HSE06 gives GaNaO2 (R-3m) a volume per atom of 10.2 Å³/atom. Experiment gives GaNaO2 (Pna21) a volume of 13.12 Å³/atom (diffraction).
PBE+U gives CoCuF6Fe (P321) a maximum local spin moment of 3.760 μB.
r2SCAN linear response, Monte Carlo gives Ba2VO4 (I4/mmm) (transition: Néel) a Néel point calculated by the linear-response method of 88 K.
PBEsol predicts that Ga2S3 (C2) has a volume per atom of 20.8 Å³/atom. Experiment gives Ga2S3 (Cc) a volume of 21.34 Å³/atom (294 K, diffraction).
r2SCAN+D4 gives ordered Hg0.75Cd0.25Cl (C2/m) a volume per atom of 27.3 Å³/atom.
r²SCAN gives Au5In6Na (P6/mmm) a calculated density of 10.25 g/cm^3, a signed distance to the hull of all other phases (positive above) of 136 meV atom⁻¹, an energy of cohesion of 2.91 eV per atom and a total density of states (TDOS) at EF of 0.32 per eV per atom.
HSE06 gives Cu2HgPbS4 (I-42m) a calculated electronic band gap of 0.00 eV.
r2SCAN+rVV10 gives zincblende BaS a volume per atom of 42.9 Å³/atom. In experiments on BaS (Fm-3m), the volume is 32.58 Å³/atom (diffraction).
PBE gives Zr5GeSb3 (P63/mcm) a total magnetic moment per atom of 0.00 μB/atom.
PBEsol gives VNbC2 (P-6m2) (remark: without LO-TO splitting) a highest phonon wavenumber at q = 0 (without LO–TO splitting) of 773 1/cm.
r²SCAN gives CeCuMgNi3 (R3m) a calculated density of 7.75 g/cm^3, an energy of cohesion of 4.20 eV per atom and a total density of states (TDOS) at EF of 1.094 per eV per atom.
r2SCAN+U predicts that Ba2FeUO6 (I4/mmm) has a calculated smallest direct band-gap energy Eg,dir of 0.49 eV.